Calculated properties

- Cr4Zn2CS (P-3m1): HSE06 hybrid DFT (remark: not the ground state; doubtful: the cell isn't fully relaxed) electronic density of states near the Fermi level (within about 0.2 eV) 0.338 states/eV per atom, spin polarization ratio near the Fermi energy -3.11 %, highest spin moment of any atom 3.425 μB
- LiCu3 (Pmm2): rMS-RPBEl electronic density of states near the Fermi level (within about 0.2 eV) 0.327 states/eV per atom
- Rh3Cu2 (R-3m): HSE06 hybrid DFT electronic density of states near the Fermi level (within about 0.2 eV) 0.712 states/eV per atom, Hill shear modulus 104.4 GPa, Young's modulus (Voigt–Reuss–Hill average) 268.7 GPa, C11 400.4 GPa, C12 133.7 GPa, C13 119.4 GPa
- rutile-type IrO2, -2% uniaxial strain parallel to [100]: OFR2 electronic density of states near the Fermi level (within about 0.2 eV) 0.499 states/eV per atom, E_strained − E_unstrained 1.169 meV/atom, applied uniaxial stress (σ > 0 for tension) -1.643 GPa
- HfTiSe2Te2 (P3m1), +1% biaxial strain in the (0001) plane: r2SCAN-L electronic density of states near the Fermi level (within about 0.2 eV) 0.276 states/eV per atom
- alpha-Ti, +1.5% (10-10) biaxial strain, out-of-plane dimension fixed: r2SCAN meta-GGA electronic density of states near the Fermi level (within about 0.2 eV) 0.975 states/eV per atom, avg. Fermi velocity vF 3.000 10⁵ m/s, direction-averaged Drude plasma frequency 3.776 eV, orientation-averaged ρλ product 12.36 10⁻¹⁶ Ω m², E_strained − E_unstrained 6.524 meV/atom, mean in-plane stress σ∥ (positive = tensile) 3.835 GPa [experimental value: unstrained Ti (P63/mmc): plasma energy 2.52 eV (Drude fit by eye to infrared optical constants)]
- ScGe2 (Cmcm), under biaxial strain of +1% in the (001) plane: r2SCAN+D3(BJ) electronic density of states near the Fermi level (within about 0.2 eV) 0.383 states/eV per atom, E_strained − E_unstrained 1.834 meV/atom, mean in-plane stress σ∥ (positive = tensile) 1.607 GPa
- Cu3In (Pm-3m): GGA-PBEsol electronic density of states near the Fermi level (within about 0.2 eV) 0.286 states/eV per atom, avg. Fermi velocity vF 11.52 10⁵ m/s, direction-averaged Drude plasma frequency 8.823 eV, orientation-averaged ρλ product 7.585 10⁻¹⁶ Ω m²
- (101)-oriented Zr2Ir surface (I4/mcm), d_slab = 10.6 Å: GGA-PBEsol electronic density of states near the Fermi level (within about 0.2 eV) 1.165 states/eV per atom
- Mg2HfTiIr2Zn2 (P-4m2): GGA-PBEsol electronic density of states near the Fermi level (within about 0.2 eV) 0.656 states/eV per atom, Hill shear modulus 53.59 GPa, Young's modulus (Voigt–Reuss–Hill average) 143.2 GPa, C11 237.6 GPa, C12 69.70 GPa, C13 128.5 GPa
- AgBi2 (P-3m1), keeping the HgBi2 lattice: GGA-PBEsol electronic density of states near the Fermi level (within about 0.2 eV) 0.621 states/eV per atom
- Al4N3P (P3m1), P = 6 GPa: OFR2 electronic density of states near the Fermi level (within about 0.2 eV) 0.049 states/eV per atom
- FeB4 (P63/mmc): HSE06 hybrid DFT electronic density of states near the Fermi level (within about 0.2 eV) 0.104 states/eV per atom, spin polarization ratio near the Fermi energy 6.02 %, highest spin moment of any atom 2.248 μB
- Ag2CuS2 (P21/c), P = 8 GPa: r2SCAN meta-GGA electronic density of states near the Fermi level (within about 0.2 eV) 0.367 states/eV per atom
- EuPdGe3 (I4mm): GGA-PBEsol (remark: doubtful: the average over energy may be far from the value at the Fermi level itself, and can even change the other way) electronic density of states near the Fermi level (within about 0.2 eV) 0.791 states/eV per atom, spin polarization ratio near the Fermi energy 57.41 %
- IrRh2Al3 (Cmmm): r2SCAN meta-GGA electronic density of states near the Fermi level (within about 0.2 eV) 0.287 states/eV per atom, direction-averaged Drude plasma frequency 4.605 eV, orientation-averaged ρλ product 19.46 10⁻¹⁶ Ω m²
- Ta2MoO6 (P-31m): vdW-DF2 electronic density of states near the Fermi level (within about 0.2 eV) 0.530 states/eV per atom, spin polarization ratio near the Fermi energy -26.67 %, highest spin moment of any atom 2.257 μB
- NiCu6 (C2/m): DFT-LDA electronic density of states near the Fermi level (within about 0.2 eV) 0.426 states/eV per atom
- Co2NiCu (P3m1), (11-20) surface, 3.7 Å film: GGA-PBEsol electronic density of states near the Fermi level (within about 0.2 eV) 1.213 states/eV per atom, highest spin moment of any atom 1.954 μB
- Zr3CoNi2Al3, (10-10)-oriented film, film thickness ~12 Å, plane indexed on the ordered lattice, Fe replacing the outermost Ni atoms: GGA-PBEsol electronic density of states near the Fermi level (within about 0.2 eV) 0.969 states/eV per atom, spin polarization ratio near the Fermi energy -2.89 %, highest spin moment of any atom 0.281 μB
- In4AlN4Sb (R3m): optB88-vdW (remark: doubtful) electronic density of states near the Fermi level (within about 0.2 eV) 0.173 states/eV per atom
- InBi (P-6m2), +1% uniaxial strain along [0001]: r2SCAN meta-GGA (remark: doubtful: the k-mesh, or the interpolation on it, may be too coarse) electronic density of states near the Fermi level (within about 0.2 eV) 0.511 states/eV per atom, E_strained − E_unstrained 0.435 meV/atom, applied uniaxial stress (σ > 0 for tension) 0.583 GPa
- PtFe2Ni5 (Cmmm): r2SCAN-L electronic density of states near the Fermi level (within about 0.2 eV) 0.947 states/eV per atom, spin polarization ratio near the Fermi energy -66.68 %, highest spin moment of any atom 2.966 μB
- (001)-oriented MnPt6Ni5 surface (P2/m), d_slab = 19.4 Å: HISS (remark: doubtful: the cells may be in different spin or electronic states, so their differences needn't come from the stated change) electronic density of states near the Fermi level (within about 0.2 eV) 0.259 states/eV per atom, spin polarization ratio near the Fermi energy -7.40 %